{"compound": "RhV3S6", "space_group": "P-1", "method": "DFT (r2SCAN)", "rigidity modulus [GPa]": 57.9, "E-modulus [GPa]": 140, "Poisson coefficient": 0.21, "ρ [g/cc]": 4.45, "K [GPa]": 80.6, "elastic anisotropy index Aᵁ": 0.23}
{"compound": "δ-MoN", "space_group": "P6₃mc", "method": "DFT-PBEsol", "rigidity modulus [GPa]": 232, "E-modulus [GPa]": 575, "lab value": "shear modulus 190 GPa (ultrasonic sound velocities)"}